D03 LaMg3 by vdW-DF → volume 27.1 Å³ per atom [measured: volume 26.16 Å³/atom (diffraction)]
B3BeHf2 (Pmm2) by r2SCAN → volume 10.5 Å³ per atom
B3 AlAs by r2SCAN → volume 22.9 Å³ per atom [measured: volume 22.67 Å³/atom (diffraction)]
AgO5SmU (P2_1/c) by r2SCAN+rVV10 → volume 14.4 Å³ per atom
Ta5Ti3 (P4/mmm) by PBEsol → volume 17.1 Å³ per atom
CoFeNpP2 (I-4m2) by r2SCAN → volume 14.7 Å³ per atom
C2CoLu (Amm2) by HSE06 → volume 11.3 Å³ per atom
CuHfO3 (P6_3mc) by r2SCAN+U → volume 11.5 Å³ per atom
Cs2Tl3AgF12 (R-3m) by r2SCAN → volume 20.0 Å³ per atom
rock-salt SnTe (Fm-3m) by MS1 → volume 31.7 Å³ per atom [measured: volume 31.45 Å³/atom (diffraction)]
F6NaRbTe (P312) by r2SCAN → volume 19.7 Å³ per atom
parkerite-type Bi2Pd3Se2, +0.75% strain applied along the [001] axis by PET-MAD-S 1.6 (machine-learned potential) → volume 22.4 Å³ per atom